According to r2SCAN, PdPt2Sb2 (palladium platinum antimonide) (R-3m, #166) (remark: metallic, and in good metals electrons carry most of the heat) has a B/G of 4.04, a speed of sound (longitudinal) of 3.82 km s⁻¹, a shear sound velocity of 1.65 km s⁻¹, a Debye-averaged speed of sound of 1.86 km s⁻¹, a Debye temperature θD of 205 K and a κ_min of 0.54 W/(m·K). According to HSE06 + SOC, Ba2ZrSe2S2 (I4/mmm, #139) has a Sa (undoped, 600 K) of -742 uV/K, a Sa (undoped, 900 K) of -522 uV/K, an intrinsic Scc(600 K) of 1137 uV/K and an intrinsic Scc(900 K) of 857 uV/K. At the r2SCAN+rVV10 level, TaMo2Se4S2 (R3m) shows a magnetic moment per atom of 0.06 Bohr magnetons per atom. According to r2SCAN, C-type Nd2O3 (remark: 4f levels left out) has a rate of change of the band gap with pressure of 24.5 meV/GPa, a theoretical change in band gap per unit volumetric strain of -3.26 eV, a theoretical rate of change of the minimum vertical gap with the natural logarithm of volume of -3.42 eV and an inverse volume compressibility of 133 GPa. As measured, Nd2O3 (P-3m1) has a bulk modulus of 136 GPa (powder, high-pressure equation of state). According to r2SCAN+U and HSE06, Y2NiMnO6 (yttrium nickel manganese oxide) (P21/c, #14) has a wavenumber of the highest-lying longitudinal polar phonon of 697 cm⁻¹. According to HSE06, M-type LuTaO4 (C2/c) (-0.5% biaxial strain in the (001) plane) has a theoretical bandgap of 5.64 eV. According to r2SCAN, the Sc-Ti-In compound Sc2TiIn3 (Cmmm, #65) has a ρ × λ (worst axis) of 32.1 ×10⁻¹⁶ Ω m² and a transport spin polarization Pt of -29 %. At the r2SCAN level, the Pd-Ag-Al compound Pd8Ag2Al (C2/m, #12) shows an avg. Im ε_inter for λ from 800 to 2500 nm of 47.